crystal; system; observed; method; theoretical smallest valence-to-conduction band gap at the same k-point [eV]
cubic boron phosphide; +2.4% uniaxial strain along [001]; BP (F-43m): smallest direct gap = 4.25 eV (film, photo- and electroreflectance); GW (G₀W₀@PBE); 4.168